Computed values

DFT (r2SCAN) gives Ta7B4C4 (Immm) an average QTAIM charge of Ta of 1.69 e, an average QTAIM charge of B of -0.96 e and an average QTAIM charge of C of -2.01 e.
DFT (r2SCAN) predicts that Sc4W2Al3C3 (No. 15) has a bulk resistivity times mean free path along the axis where the product is largest of 70.0 ×10⁻¹⁶ Ω m².
hybrid DFT (HSE06) predicts that LuTaO4 (Cmc21) has a calculated energy gap of 5.10 eV.
PET-OMat-S+D3(BJ) (machine-learned potential) predicts that C16H8N2 (No. 2) (under 4 GPa pressure) has a volume per atom of 8.5 Å³/atom. As measured, C16H8N2 (P-1) at ambient pressure has a volume of 10.38 Å³/atom (103 K, diffraction).
HSE06 + SOC predicts that electrons in Mg4P6ON12 (I-43m) has a thermoelectric power (TEP) at 900 K with doping of 1e+18 per cubic centimetre of -584 μV K⁻¹, a thermoelectric power (TEP) at 900 K with doping of 1e+19 per cubic centimetre of -387 μV K⁻¹, a thermoelectric power (TEP) at 900 K with doping of 1e+20 per cubic centimetre of -200 μV K⁻¹ and a thermoelectric power (TEP) at 900 K with doping of 1e+21 per cubic centimetre of -60 μV K⁻¹.
DFT (PBEsol) gives SrGaN (No. 129) a lowest q = 0 optical phonon frequency ν_opt (minus sign if imaginary) of 64.77 cm-1.
r2SCAN+rVV10 shifted to the HSE06 gap gives Na3SmTm2Se6 (No. 12) a refractive index along c* at a wavelength of 589 nm of 2.40, a refractive index along the b axis at 589 nm of 2.58 and a refractive index for 589 nm light polarised parallel to the a-axis of 2.58.
DFT (r2SCAN) gives CaIr2In3 (No. 63) a bare Drude plasma energy of 3.66 eV, a smallest principal value of unscreened ħω_p of 3.17 eV, a lowest plasmon energy of 11.75 eV, a quasi-static Q_LSPR (−ε1/ε2) at 633 nm of 0.03, a solar energy absorption of an opaque layer of 44 % and a luminous transmittance T_lum for a 10 nm thin film of 37 %.
r2SCAN+rVV10 with HSE06 band edges gives a hydrogen interstitial defect in Rb2K2OI2 (No. 139) (in the growth regime where the defect forms most readily) (remark: further charges may be stable) an energy of formation for net charge +1 with the electron chemical potential at the VBM of -1.30 eV and an energy of formation for net charge -1 with the electron chemical potential at the VBM of 3.15 eV.
DFT (PBEsol) predicts that alpha-V2O5 (No. 59) (uniaxial [010] strain of +4.5%) has a lowest q = 0 optical phonon frequency ν_opt (minus sign if imaginary) of 68.36 cm-1.
DFT (r2SCAN) predicts that NaNbSe2 (P63/mmc) has a modulus of elasticity in shear of 44.5 GPa, a Young's modulus of 110 GPa, a transverse contraction ratio of 0.23, a calculated density of 5.57 g/cc, a bulk modulus (K) of 68.1 GPa and a universal anisotropy index A^U of 0.08.
r2SCAN+rVV10 predicts that RbNbSe2 (No. 160) has a volume per atom of 23.7 Å³/atom.
r2SCAN shifted to the HSE06 gap predicts that RbCuMgF6 (No. 74) has a refractive index for 589 nm light polarised parallel to the a-axis of 1.58, a refractive index along the b axis at 589 nm of 1.64 and a refractive index at 589 nm for light polarized along c of 1.57.
r2SCAN+U shifted to the HSE06 gap gives rhombohedral CoZrF6 a refractive index n (λ → ∞) of 1.49, a high-frequency dielectric constant ε∞ of 2.21, a refractive index n (λ = 589 nm) of 1.50, a zero-frequency electronic birefringence Δn(0) of 0.001, a birefringence value (Δn) at λ = 589 nm of 0.001 and a νd of 62.
r2SCAN+rVV10 predicts that In2B2PAs3 (Cm) (+0.75% biaxial strain in the (010) plane) (remark: doubtful: the gap is so narrow that the bands may be crossed or inverted) has a calculated energy gap of 0.02 eV.
r2SCAN+rVV10 with HSE06 band edges predicts that phosphorus on the selenium site in LaSe2 (No. 14) (Wyckoff site 4e at 0.5, 0.68, 0.38, growth conditions giving the lowest defect formation energy) has an energy of formation for net charge +1 with the electron chemical potential at the VBM of 1.37 eV, an energy of formation for net charge 0 with the electron chemical potential at the VBM of 0.59 eV and an energy of formation for net charge -1 with the electron chemical potential at the VBM of 0.59 eV.